| formula | space group | system | method | volume [Å³/atom] | measured |
|---|---|---|---|---|---|
| cubic BaTiO3 | Pm-3m | at 4 GPa | DFT (LDA) | 12 | BaTiO3 (Pm-3m) at ambient pressure: volume = 12.89 Å³/atom (diffraction) |
| Sn2ZrSSe5 | P3m1 | - | r2SCAN+rVV10 | 26 | - |
| tetragonal Sr₈AuSb₅ | I-4 | - | r2SCAN+rVV10 | 35 | - |
| tetragonal LaSnOS₂ | P4/nmm | - | DFT-r2SCAN | 22 | - |